monoclinic Cu2GeO3 (space group Cc) / DFT (PBEsol) (remark: without LO-TO splitting) / top zone-centre optical mode: 730 cm-1
(10-11)-oriented rhombohedral CaFe2O(BO3)2 surface (space group R32), half a layer of CaO2 termination above OB, Fe, O, O, O, Fe, OB and CaO2 / r2SCAN+U / average surface energy: 0.79 J/m2 / ESS − EV (filled surface states): 0.19 eV / depth of empty surface states below the conduction band minimum: 0.36 eV / directionally averaged mean tensile surface stress f: 2.2 N/m
tetragonal dicobalt boride (space group I4/mcm), ↑↓↑↓ spin stacking of (001) planes / PBEsol+SOC / near-Fermi-level density of states (DOS, window half-width ≈ 0.4 eV): 1.441 states/eV per atom / largest atomic spin magnetic moment: 0.353 μB / maximum absolute local orbital moment: 0.019 μB / ΔE vs. the FM-initialized calculation: 51.10 meV per Co atom [expt.: Co2B (tetragonal I4/mcm): ordered moment = 0.76 μB (for Co, magnetization)]
rhombohedral CdGaPS (space group R3m), Li on the Cd site (Li_Cd) / r2SCAN with HSE06 band edges (remark: further charges may be stable) / PL FWHM (300 K, electron capture, initial charge 0): 0.43 eV
rhombohedral Rb8HBr3Cl4 (space group R-3m) / r2SCAN+rVV10 / electron DOS mass mde: 0.62 mₑ / NC (300 K): 1.2e+19 per cm³ / energy difference between the first and second conduction bands: 0.71 eV / effective mass of holes: 31 mₑ / hole density-of-states effective mass: 17 mₑ / VB effective density of states at 300 K: 1.8e+21 per cm³
In0.125Al0.1875Ga0.6875As0.5Sb0.5/InAs on InAs(001) / HSE06+SOC / CBM of the second layer relative to the first layer: -0.611 eV / VBM of the first layer relative to the second layer: 0.340 eV / calculated Eg(first layer): 0.571 eV / calculated Eg(second layer): 0.300 eV
rhombohedral HgInPSe (space group R3m), electrons / r2SCAN+SOC (remark: The undoped crystal's own electrons and holes change the coefficient by 10 μV/K or more up to 10¹⁸ per cm³ at 600 K and up to 10¹⁸ at 900 K, and the second set's often at heavier doping and lower temperature too. Those values hang on the gap, and on giving electrons and holes the same relaxation time. r2SCAN usually makes a gap too narrow. HSE06 gives these bands a gap of 0.55 eV) / Seebeck coefficient α for a doping density of 1e+18/cm³ at 600 K: -157 uV/K / Seebeck coefficient α for a doping density of 1e+19/cm³ at 600 K: -81 uV/K
ZnxCd1−xS (x = 0.5)–In0.5625Al0.4375As0.3125P0.6875 heterointerface (substrate: Ge0.96875Sn0.03125(110)) / HSE06+SOC / VBM of the first layer relative to the second layer: -1.025 eV / calculated Eg(first layer): 2.495 eV / calculated Eg(second layer): 1.892 eV